According to r²SCAN, ordered Ba₁.₅Ca₀.₅Mg in P4/mmm, tetragonal has an average volume per atom of 46 Å³/atom. According to r²SCAN+D3(BJ), BiZnPTe in R-3m, rhombohedral ((0001)-plane biaxial strain: -0.5%) has an average volume per atom of 26 Å³/atom. At the optB88-vdW level, ordered AuPSe₁.₅S₀.₅ in Cm, monoclinic shows an average volume per atom of 25 Å³/atom. According to HSE06, rock-salt PbTe in Fm-3m, cubic has an average volume per atom of 35 Å³/atom. When it is measured, the volume is 33.73 Å³/atom (diffraction). According to r²SCAN+U+rVV10, KFeCl₃ in C2/m, monoclinic has an average volume per atom of 27 Å³/atom. In experiments on KFeCl3 (Pnma), the volume is 23.71 Å³/atom (diffraction). At the PBEsol level, CsWBr₆ in R-3m, rhombohedral ((0001)-plane biaxial strain: +4.5%) shows an average volume per atom of 36 Å³/atom. At the PBEsol level, PdNiSn in P4/nmm, tetragonal shows an average volume per atom of 16 Å³/atom. At the r²SCAN+U level, Tl3UF7 in Cm shows an average volume per atom of 20 Å³/atom. At the r²SCAN level, antiperovskite Mg₃SbN shows an average volume per atom of 16 Å³/atom. According to TM, SnZnS2 in P-3m1 has an average volume per atom of 20 Å³/atom. According to PET-OMAD-S (machine-learned potential), K₅AuI₄ in C2/m, monoclinic has an average volume per atom of 42 Å³/atom. According to r²SCAN, LaTiNiAs₂ in I-4m2, tetragonal has an average volume per atom of 20 Å³/atom.